First-principles data

| crystal | space group | case | method | remark | result | experiment |
|---|---|---|---|---|---|---|
| YMg11Zn | C2/m | - | r²SCAN | - | volume-normalised absorption cross-section of a small spherical particle in water over 400–700 nm 8.8 μm²/μm³; volume-normalised absorption cross-section of a small spherical particle in water over 700–1350 nm 2.6 μm²/μm³ | - |
| marcasite-type NiSe2 | Pnnm | - | r²SCAN | - | elastic constant C11 168 GPa; elastic constant C12 46.9 GPa; elastic constant C13 43.6 GPa; elastic constant C22 154 GPa; elastic constant C23 38.2 GPa; elastic constant C33 130 GPa | - |
| HfVSi | Pnma | - | r²SCAN | - | closest V–Si contact distance 2.48 Å; closest Hf–Si contact distance 2.70 Å | - |
| TiAg | Pmma | - | PBEsol | - | lowest optical phonon frequency at Γ (imaginary shown as negative) 93.39 cm-1 | - |
| Sr3Ni2P3 | Cmcm | - | r²SCAN | - | plasma energy 1.98 eV; root-mean-square Fermi velocity 3.25 ×10⁵ m/s; interconnect figure of merit ρλ 45.7 ×10⁻¹⁶ Ω m²; lowest Drude plasma frequency 0.80 eV; maximum plasma frequency 3.16 eV; resistivity–mean free path product along the best axis 19.7 ×10⁻¹⁶ Ω m² | - |
| KZnUTe3 | P21/m | - | r2SCAN+rVV10 | - | Zn quadrupolar coupling constant CQ (absolute value) 5.19 MHz; highest Zn NQR frequency 1.56 MHz | - |
| GeI3F | Pnma | at p = 4.5 GPa | rev-vdW-DF2 | - | calculated minimum direct band gap 1.666 eV | - |
| InAlS3(010) surface | Cmc21 | outermost layer S, subsurface S and Al | r2SCAN+rVV10 | - | outward displacement of the outermost S atoms relative to the slab centre -0.01 Å | - |
| AgInBr4 | P-42c | - | r2SCAN+rVV10 | - | EFG tensor eigenvalue Vzz for Br 32.9 ×10²¹ V/m²; ηQ(Br) 0.63; Br quadrupolar coupling constant CQ (absolute value) 246 MHz; highest Br NQR frequency 131 MHz | - |
| HfZr3Ti4Al6 | Imm2 | - | PBEsol | - | D(E) averaged from about 0.4 eV below to about 0.4 eV above EF 0.659 states/eV per atom; mixing energy relative to Hf2Ti2Al3 and Zr2Ti2Al3 in the P6/mmm structure 0.236 meV per atom | - |
| CeRhTe | F-43m | - | r²SCAN | - | closest Ce–Rh contact distance 2.89 Å; closest Rh–Te contact distance 2.89 Å | - |
| Au7Pt2 | P-31m | - | HSE06 | - | V/N 16.9 Å³ per atom | - |
| Fe2PtPd | P4/mmm | +0.8% equibiaxial strain in (001) | EAM (force field) | - | lowest optical phonon frequency at Γ (imaginary shown as negative) 114.8 cm-1 | - |
| C4H10Cl4MoO2 | Cc | - | r2SCAN+rVV10 shifted to the HSE06 gap | - | calculated E_onset − Eg 0.01 eV; optical absorption edge at 10 μm⁻¹ (direct transitions only) 3.72 eV; absorption coefficient at 589 nm from direct transitions 3.4 per μm; maximum theoretical PV efficiency for a 0.5-micrometer-thick absorber (direct absorption only) 8.7 % | - |
| Rh4Pt5 | I4/mmm | - | PBEsol | - | D(E) averaged from about 0.4 eV below to about 0.4 eV above EF 1.591 states/eV per atom; GH 119.7 GPa; Young's modulus E in the Hill approximation 316.1 GPa; C11 462.7 GPa; C12 184.8 GPa; C13 230.7 GPa | - |
| BaSrRhNiO6 | F-43m | - | HSE06 | - | V/N 12.4 Å³ per atom | - |
| PbF4 | I-43m | - | rev-vdW-DF2 | doubtful: two programs disagree under rev-vdW-DF2 | V/N 14.5 Å³ per atom | PbF4 (I4/mmm): volume 14.48 Å³/atom (diffraction) |
| Sb2SeS2 | Pnma | - | r2SCAN+rVV10 | - | percentage change in lattice constant a for a volume change of 1% 0.90; relative change in lattice constant b (%) for a volume expansion of 1% 0.13; % change in c per 1% change in cell volume -0.04 | - |
| Ag7Zn2GaSn2 | Cmmm | - | r²SCAN | - | resistivity–mean free path product along the worst axis 14.7 ×10⁻¹⁶ Ω m² | - |
| CuScSb2S5 | Cmc21 | N_S, Wyckoff site 4a, (x, y, z) = (0, 0.21, 0.8), atomic chemical potentials minimizing the defect formation energy | r2SCAN+rVV10 with HSE06 band edges | - | defect formation energy at the valence band maximum (q = +1) 3.29 eV; defect formation energy at the valence band maximum (q = 0) 2.79 eV; defect formation energy at the valence band maximum (q = -1) 2.81 eV | - |
| Sr2YIn3 | Cmmm | - | r²SCAN | - | orbital-resolved DOS at EF for Sr 4d (eV⁻¹ per Sr atom) 0.37; orbital-resolved DOS at EF for Y 4d (eV⁻¹ per Y atom) 0.64; orbital-resolved DOS at EF for In 5s (eV⁻¹ per In atom) 0.049; orbital-resolved DOS at EF for In 5p (eV⁻¹ per In atom) 0.42 | - |
| BaY2Pt9 | R-3m | - | r²SCAN | - | enthalpy of formation -0.91 eV atom⁻¹ | - |
| CuIr2O5 | Pmma | - | r²SCAN | - | net magnetic moment μ 0.00 μB/atom | - |
| beta-Si3N4 | P63/m | C on Si's site next to a vacancy of N | HSE06 | C_Si–v_N can rearrange into a lower defect | pairing energy for C_Si× + V_N••• → (C_Si–V_N)••• (energy released on pairing) 3.21 eV; pairing energy for C_Si× + V_N• → (C_Si–V_N)• (energy released on pairing) 2.73 eV; pairing energy for C_Si× + V_N× → (C_Si–V_N)× (energy released on pairing) 2.47 eV; pairing energy for C_Si× + V_N′ → (C_Si–V_N)′ (energy released on pairing) 1.82 eV; pairing energy for C_Si′ + V_N′ → (C_Si–V_N)′′ (energy released on pairing) 2.21 eV | - |
| MgPdTeO6 | P-31c | free carriers (electrons) | HSE06 + spin-orbit coupling | - | S (900 K, doping 1e+18 cm⁻³) -844 uV/K; S (900 K, doping 1e+19 cm⁻³) -646 uV/K; S (900 K, doping 1e+20 cm⁻³) -447 uV/K; S (900 K, doping 1e+21 cm⁻³) -250 uV/K | - |
| Ba2MgNpO6 | Fm-3m | - | r²SCAN | - | closest Np–O contact distance 2.07 Å; closest Mg–O contact distance 2.11 Å; closest Ba–O contact distance 2.95 Å | - |
| KZn4P3 | R-3m | O on P's site, site 6c at 0 0 0.27 | r2SCAN with HSE06 band edges | - | (+/−) thermodynamic transition level above the valence band edge 1.02 eV; (+/−) thermodynamic transition level below the conduction band edge 0.18 eV | - |
| K2MnO4 | Pnma | - | r2SCAN+U | - | K0 31 GPa | - |
| Sc4Co6InGa | P-3m1 | - | LDA | doubtful: it includes the strain energy of another functional's geometry | mixing energy relative to Sc2Co3Ga and Sc2Co3In in the P63/mmc structure 4.542 meV per atom | - |
| tantalum nitride (100)/1L WSSe (S side down) junction | - | - | r2SCAN+rVV10 with HSE06 band edges | this method failed a lab check: a barrier's change between two contacts, against spectra | Ec − EF at the interface 0.445 eV; EF − Ev at the interface 1.48 eV | - |
| Ca2CuZn2P3 | P63/mmc | Ca on Zn's site, in the growth that favours it most | r2SCAN with HSE06 band edges | - | midgap formation energy 1.27 eV | - |
| Lu6Ge4O17 | P2/c | F_O, 4g (0.49, 0.42, 0.61), in the defect's most favourable growth limit | r2SCAN with HSE06 band edges | - | defect formation energy at the valence band maximum (q = +1) -2.61 eV; defect formation energy at the valence band maximum (q = 0) 2.35 eV; defect formation energy at the valence band maximum (q = -1) 5.97 eV | - |